Computed values

Q: What does GW (G₀W₀@r²SCAN) give for CaAu2O4 (I41/a, no. 88)?
A: The calculated E_gap is 3.40 eV.

Task: estimate the HSE06 hybrid DFT result for K2NiMo2O8 (Cmce, no. 64).
Answer: calculated E_gap 4.77 eV

Task: estimate the r2SCAN meta-GGA result for WFe2 (Fd-3m, no. 227).
Answer: calculated E_gap 0.00 eV

Task: estimate the DFT-LDA result for ScHfW4 (F-43m).
Answer: calculated E_gap 0.00 eV

Q: What does r2SCAN meta-GGA give for scheelite-type CaMoO4 (+1% uniaxial strain along [001])?
A: The calculated E_gap is 3.81 eV.
As measured, unstrained CaMoO4 (tetragonal scheelite, I41/a) has a band gap of 4.5 eV (single crystal, optical absorption).

Task: estimate the r²SCAN+U result for MnIn(BF4)F2 (C2, no. 5).
Answer: calculated E_gap 3.67 eV

Task: estimate the HSE06 hybrid DFT result for K2La2O(BO3)2 (P21/c).
Answer: calculated E_gap 5.87 eV

Task: estimate the HSE06 hybrid DFT result for Mn2N (Pnnm) (+2% biaxial strain in the (001) plane).
Answer: calculated E_gap 0.00 eV

Q: What does HSE06 hybrid DFT give for MnPd4Pt (C2/m, no. 12) (+3% biaxial strain in the (001) plane, other dimensions held)?
A: The calculated E_gap is 0.00 eV.

Q: What does r²SCAN+rVV10 give for Ag4CuSe4 (P1, no. 1)?
A: The calculated E_gap is 0.00 eV.

Q: What does HSE06 hybrid DFT give for SbAsTe3 (Pnma, no. 62)?
A: The calculated E_gap is 0.81 eV.

Q: What does HSE06 hybrid DFT give for Ca2LaYSe4 (P2/m, no. 10)?
A: The calculated E_gap is 0.00 eV.

Q: What does r2SCAN meta-GGA give for SrAu6In4 (P-6, no. 174)?
A: The calculated E_gap is 0.00 eV.

Task: estimate the HSE06 hybrid DFT result for AgTa3O8 (Ibam, no. 72).
Answer: calculated E_gap 3.71 eV

Q: What does HSE06 hybrid DFT give for ZrSn2O4 (P21/c, no. 14)?
A: The calculated E_gap is 2.53 eV.

Task: estimate the r²SCAN+D3(BJ) result for CuSnBi (R-3m) (on the lattice of NiSnBi).
Answer: calculated E_gap 0.00 eV

Task: estimate the r2SCAN meta-GGA result for TlAl3Te5 (R32, no. 155).
Answer: calculated E_gap 1.74 eV

Task: estimate the r²SCAN+rVV10 result for Rb3Au2TlSb2 (Pm, no. 6).
Answer: calculated E_gap 0.25 eV

Q: What does r2SCAN meta-GGA give for Ta2Se (C2/m, no. 12)?
A: The calculated E_gap is 0.00 eV.
Experimentally, Ta2Se (P4/nmm) has a band gap of 0 eV (a metal, no gap).

Q: What does r²SCAN+rVV10 give for MnFe3Al4 (P4/mmm, no. 123)?
A: The calculated E_gap is 0.00 eV.

Q: What does HSE06 hybrid DFT give for Yb2CoNi3Si4 (C222, no. 21)?
A: The calculated E_gap is 0.00 eV.

Q: What does HSE06 hybrid DFT give for Tl2HfBr5Cl (I4mm)?
A: The calculated E_gap is 4.06 eV.

Q: What does r²SCAN+rVV10 give for Rb3SbO3Se (R3c)?
A: The calculated E_gap is 2.88 eV.

Task: estimate the r²SCAN+rVV10 result for antifluorite K2ReBr6 (Fm-3m, no. 225).
Answer: calculated E_gap 1.54 eV

Task: estimate the r2SCAN meta-GGA result for LaMgAgAl (F-43m, no. 216).
Answer: calculated E_gap 0.00 eV

Task: estimate the r2SCAN meta-GGA result for Ga4Al4AsPSb6 (Cm) (at 6 GPa).
Answer: calculated E_gap 0.00 eV

Q: What does HSE06 hybrid DFT give for rhombohedral perovskite LaCrO3?
A: The calculated E_gap is 4.47 eV.
Experimentally, LaCrO3 (orthorhombic, Pnma) has an optical gap of 3.4 eV (optical measurement).

Q: What does HSE06 hybrid DFT give for Ru4RhNi (P3m1, no. 156) (at 7.5 GPa)?
A: The calculated E_gap is 0.00 eV.

Task: estimate the r²SCAN+SOC result for YFe2Sn2 (I4/mmm) (on the lattice of YPd2Sn2).
Answer: calculated E_gap 0.00 eV

Task: estimate the HSE06 hybrid DFT result for ordered Mg0.25Cd0.5Hg0.25S (I-42m, no. 121) (-0.8% uniaxial strain along [100]).
Answer: calculated E_gap 2.23 eV

Q: What does HSE06 hybrid DFT give for Cu2ZnIn2Se5 (Cm, no. 8)?
A: The calculated E_gap is 0.77 eV.

Task: estimate the r²SCAN+U result for Sr3CaCuCo3O12 (Pm).
Answer: calculated E_gap 0.00 eV